First-principles data

* F5ScTl2 [C2/c]: DFT-r2SCAN electrons per atom (filled shells, Tl 6s) 1.8, band centre from the valence band top (filled shells, Tl 6s) -1.89 eV, electrons per atom (filled shells, Tl 6p) 0.5, band centre from the valence band top (filled shells, Tl 6p) -2.94 eV, electrons per atom (filled shells, Sc 3d) 1.0, band centre from the valence band top (filled shells, Sc 3d) -3.52 eV
* NaNiNpS3 [Cmcm]: DFT-r2SCAN volume 21.3 Å³/atom
* ordered TiSe1.5Te0.5 [P-6m2]: r²SCAN+rVV10 lowest optical phonon at the zone centre (negative if imaginary) 12.89 cm⁻¹
* body-centered cubic sodium: DFT-r2SCAN isotropic Poisson's ratio 0.318, elastic constant C11 9.4 GPa, elastic constant C33 9.4 GPa, elastic constant C44 6.5 GPa [experimental value: Poisson's ratio = 0.34, C11 = 7.69 GPa (bcc, single crystal, 299 K), C44 = 4.3 GPa]
* Pt4Si [Pbcm], double counting: fixed, bands: r2scan, kelvin: 600: r²SCAN+DMFT at 600 K with a fixed double counting, paramagnetic paramagnet's gap by DMFT 0.0 eV, mass enhancement by DMFT 1.07, lasting local moment by DMFT 0.04 μB, instantaneous local moment by DMFT 0.900 μB
* Ba5In3Sr [P63/mcm]: DFT-r2SCAN mean Bader charge (Ba) 0.94 e, mean Bader charge (Sr) 1.15 e, mean Bader charge (In) -1.95 e
* chalcopyrite cadmium tin phosphide, on the r2SCAN+rVV10 structure: HSE06 with spin-orbit coupling calculated least direct gap 1.19 eV [experimental value: band gap = 1.17 eV (chalcopyrite, direct, lowest interband transition A)]
* SnP2Se6 [R3]: r²SCAN+rVV10 formation energy -0.23 eV/atom
* IORb3 [P63/mmc]: DFT-HSE06 formation energy -1.25 eV/atom
* BaPt4Si12 [Im-3]: DFT-r2SCAN electrons per atom (filled shells, Ba 5p) 5.9, band centre from the Fermi level (filled shells, Ba 5p) -12.78 eV, electrons per atom (filled shells, Pt 5d) 8.9, band centre from the Fermi level (filled shells, Pt 5d) -4.10 eV, electrons per atom (filled shells, Si 3p) 2.7, band centre from the Fermi level (filled shells, Si 3p) -3.34 eV
* Ca2InO6Pt [P21/c]: DFT-r2SCAN log moment slope with log volume 2.15, hydrostatic bulk modulus 160 GPa
* AuBaSrZn [R3m]: DFT-r2SCAN resistivity times mean free path, ρλ (in the basal plane) 16.52 10⁻¹⁶ Ω m², resistivity times mean free path, ρλ (along c) 23.20 10⁻¹⁶ Ω m²